compound & symmetry & system & method & remark & result & experiment \\
\hline
cesium copper chloride (CsCuCl₂) & R3̄m, No. 166 & - & r²SCAN+rVV10 & - & volume 45 Å³/atom & - \\
CdSSe (Se content 81.25%)–In₀.₆₈₇₅Ga₀.₃₁₂₅P₀.₅Sb₀.₅ heterointerface on a (110) GaSb substrate & - & - & HSE06+SOC & this method failed a lab check: barrier for electrons & electron barrier from the first layer into the second 0.224 eV & - \\
ZnVCrO₄ & I4₁/a, No. 88 & disordered solid solution & r²SCAN+U & - & energy of formation -2.3 eV/atom & - \\
intermetallic AcCd & Pm3̄m, No. 221 & - & DFT-r2SCAN & - & electrons per atom (filled shells, Ac 6d) 2.7; band centre from the Fermi level (filled shells, Ac 6d) -1.73 eV; electrons per atom (filled shells, Ac 5f) 0.4; band centre from the Fermi level (filled shells, Ac 5f) -1.56 eV; electrons per atom (filled shells, Cd 4d) 9.9; band centre from the Fermi level (filled shells, Cd 4d) -9.02 eV & - \\
AsTeCl & P3m1 & - & r²SCAN+rVV10 & - & nearest neighbours (As–Te) 2.75 Å; nearest neighbours (As–Cl) 2.79 Å & - \\
Y₄Sb₂AsS & P2/m, No. 10 & - & r²SCAN+rVV10 & - & quadrupole coupling size (S) 2.00 MHz; highest NQR line (S) 1.15 MHz & - \\
Pb2MgTeO6 & C2/m & - & r²SCAN+U & - & volume 13 Å³/atom & Pb2MgTeO6 (Fm-3m): volume 12.72 Å³/atom (diffraction) \\
intermetallic MgHf₂Pd₉ & P4/mmm, No. 123 & - & DFT-r2SCAN & - & mean Bader charge (Mg) 1.60 e; mean Bader charge (Hf) 1.85 e; mean Bader charge (Pd) -0.59 e & - \\